DFT results

[r2SCAN] Sr3Ir4Zn2 (space group C2/m): G-modulus = 33.8 GPa, Young's modulus E = 90.0 GPa, ν = 0.33, density = 9.52 g/cm^3, bulk modulus B = 86.3 GPa, universal elastic anisotropy (AU) = 2.2
[r²SCAN+U+rVV10] monoclinic Ga2MnI4Br4 (space group C2/m, #12): electron DOS mass mde = 1.3 m₀, CB effective density of states at room temperature = 3.8e+19 per cm³, energy offset of the next same-spin conduction band = 0.40 eV, effective hole mass = 6.1 m₀, hole DOS effective mass = 12 m₀, effective density of states in the valence band at room temperature = 1.1e+21 per cm³
[r2SCAN] α-ZrBa2F8: ratio of bulk modulus to shear modulus = 2.03, longitudinal sound velocity = 4.18 km/s, shear-wave speed cs = 2.28 km/s, average elastic wave velocity vm = 2.54 km/s, Debye temp. = 308 K, minimum lattice thermal conductivity κ_min = 0.81 W/m·K
[r²SCAN+rVV10] LiAsF6·3H2O (space group P63mc): convex hull distance ΔE_hull = 0.0 meV/atom, crystal binding energy relative to isolated atoms = 3.72 eV atom⁻¹, density = 2.65 g/cm^3
[r²SCAN+U] tetragonal Am2CrO4 (space group I4/mmm, #139): number of electrons in occupied 3d states per Cr atom = 4.1, centroid of the occupied Cr 3d PDOS (EF = 0) = -4.01 eV, number of electrons in occupied 6d states per Am atom = 1.1, centroid of the occupied Am 6d PDOS (EF = 0) = -4.93 eV, number of electrons in occupied 5f states per Am atom = 6.5, centroid of the occupied Am 5f PDOS (EF = 0) = -0.55 eV
[r2SCAN] chalcostibite CuSbS2 (space group Pnma): cell length a = 6.084 Å, b lattice parameter = 3.794 Å, lattice parameter c = 14.554 Å [observed: a = 6.016, b = 3.797, c = 14.499 Å (diffraction, on the paper's own axes)]
[r2SCAN] rhombohedral Ni8MnSc3 (space group R3m, #160): average partial charge on scandium by Bader partitioning = 1.53 e, average partial charge on manganese by Bader partitioning = 0.52 e, average partial charge on nickel by Bader partitioning = -0.64 e
[r²SCAN+rVV10] monoclinic C16H9NO6 (space group Pc, #7): electron effective mass = 5.80 m₀
[r²SCAN+rVV10] cubic Te3Se (space group Im-3m, #229): bulk modulus B = 62 GPa
[r2SCAN] monoclinic NbScO4 (space group C2/c, #15): clamped-ion dielectric permittivity ε(∞) = 5.16, lattice contribution to the permittivity ε_latt = 23.4, refr. index = 2.27, birefringence magnitude = 0.165, reflectance in the transparent region below the gap = 0.151, optical polarizability = 9.12 Å³ per formula unit
[HSE06 with spin–orbit coupling] rhombohedral SnInRh3Se2 (space group R-3m, #166): Seebeck tensor component Saa at room temperature without doping = -16 uV/K, Seebeck tensor component Saa at 600 K without doping = -22 uV/K, Seebeck tensor component Saa at 900 K without doping = -18 uV/K, Seebeck coefficient Sc of the undoped material at room temperature = -26 uV/K, Seebeck coefficient Sc of the undoped material at 600 K = -34 uV/K, Seebeck coefficient Sc of the undoped material at 900 K = -24 uV/K
[r²SCAN+rVV10] hexagonal ZnTe (space group P6422, #181): electron DOS mass mde = 0.26 m₀, CB effective density of states at room temperature = 3.3e+18 per cm³, gap to the next-higher conduction band = 1.53 eV, effective hole mass = 0.32 m₀, hole DOS effective mass = 1.4 m₀, effective density of states in the valence band at room temperature = 4.1e+19 per cm³ [observed: ZnTe (zincblende, F-43m): hole mass = 0.6 m_e]
[r2SCAN] Ruddlesden–Popper Sn2Ba3O7 (remark: without LO-TO splitting): highest phonon wavenumber at q = 0 (without LO–TO splitting) = 658 cm⁻¹
[HSE06] (0001) trigonal MgBa2H6 surface (space group P-3m1, #164), outermost layer Ba, subsurface 3 H, from the bulk band edges: surface electron affinity (EA) = 0.2 eV
[r2SCAN] (210) cubic Rh13Mn3 surface (space group Im-3m, #229): E_surf = 2.6 J/m²
[r²SCAN with HSE06 band edges] ZrW2 on top of H-terminated diamond (111) (remark: this method failed its lab check): Schottky barrier height for electrons = 4.10 eV, Schottky barrier height for holes = 1.19 eV
[r2SCAN] tetragonal Y4SiAs2Se (space group I-4m2, #119): G-modulus = 53.4 GPa, Young's modulus E = 130 GPa, ν = 0.22, density = 5.16 g/cm^3, bulk modulus B = 78.4 GPa, universal elastic anisotropy (AU) = 0.58
[r²SCAN+rVV10 with HSE06 band edges] Tc3Se4I (space group P21/c), Tc vacancy, site 4e at 0.04 0.06 0.66, in the growth that favours it most (remark: further charges may be stable): formation energy for EF in the middle of the band gap = 4.00 eV
[PBE0] rhombohedral Zn6CdS7 (space group R3m, #160), +1.8% shear strain between [11-20] and [0001]: calculated VBM–CBM gap = 3.4 eV
[r2SCAN] LiVOsGe (space group F-43m): calculated VBM–CBM gap = 0.4 eV
[r2SCAN] tetragonal AlGaIr2Ni2Ti2 (space group P-4m2, #115): ΔEf = -0.8 eV atom⁻¹
[LDA] C49 HfSi2: calculated VBM–CBM gap = 0.0 eV [observed: band gap = 0 eV (metallic, no gap)]
[r2SCAN] Ti4CN3 (space group Pm-3m): average linear thermal expansion coefficient at room temperature = 7.1 ppm/K, average linear thermal expansion coefficient between 300 and 1000 K = 8.7 ppm/K, direction-averaged linear thermal expansivity at room temperature from a full quasi-harmonic calculation = 7.4 ppm/K, thermal expansivity due to electrons = 0.1 ppm/K, average Gruneisen parameter at room temperature = 1.89, isochoric temperature derivative of pressure at room temperature = 6.0 MPa/K
[r2SCAN] Y3In (space group Immm): interband imaginary permittivity ε″ at 0.5 eV = 51, interband imaginary permittivity ε″ at 0.75 eV = 45, interband imaginary permittivity ε″ at 1 eV = 28, interband imaginary permittivity ε″ at 1.25 eV = 19, interband imaginary permittivity ε″ at 1.5 eV = 17, interband imaginary permittivity ε″ at 2 eV = 18
[BSE on r²SCAN] tetragonal Ba2OTe (space group P4/nmm, #129): linear dichroism in O K-edge XAS = 0.53 Mb, Bethe-Salpeter exciton binding energy Eb of the first O 1s absorption peak = -2.5 eV
[r²SCAN+rVV10] monoclinic AuSr6As2N (space group P21/c, #14): Vzz(As) = 5.52 ×10²¹ V/m², As quadrupolar asymmetry parameter ηQ = 0.36, magnitude of the As quadrupole coupling constant = 41.5 MHz, As NQR frequency ν_NQR (highest line) = 21.2 MHz, Vzz(N) = -1.46 ×10²¹ V/m², N quadrupolar asymmetry parameter ηQ = 0.80
[r²SCAN+rVV10] SrSb2O6 (11-20) (P-31m) with a VRh3 (111) (Pm-3m) overlayer: shortest nearest-neighbor distance across the interface = 1.80 Å, interfacial dipole shift = 0.116 eV
[r²SCAN+rVV10] monoclinic Ag2ICl4 (space group C2/m, #12): volume = 28 Å^3/atom
[r²SCAN+D4] Ge3As2Te6 (space group R-3m): bulk modulus B = 39 GPa
[SevenNet-0 (machine-learned potential)] monoclinic PdNb2Ta8 (space group C2/m, #12), +1.6% uniaxial strain along [010]: volume = 18 Å^3/atom
[r²SCAN+rVV10] a-In0.6Sn0.3Zn0.1O1.6 (remark: a learned potential made the glass): harmonic heat capacity at 500 K = 0.430 J/(g K), harmonic heat capacity at 600 K = 0.443 J/(g K)
[r²SCAN+U+rVV10] monoclinic VTlCsCl6 (space group C2, #5): NN V–Cl separation = 2.30 Å, NN Tl–Cl separation = 3.04 Å, NN Cs–Cl separation = 3.34 Å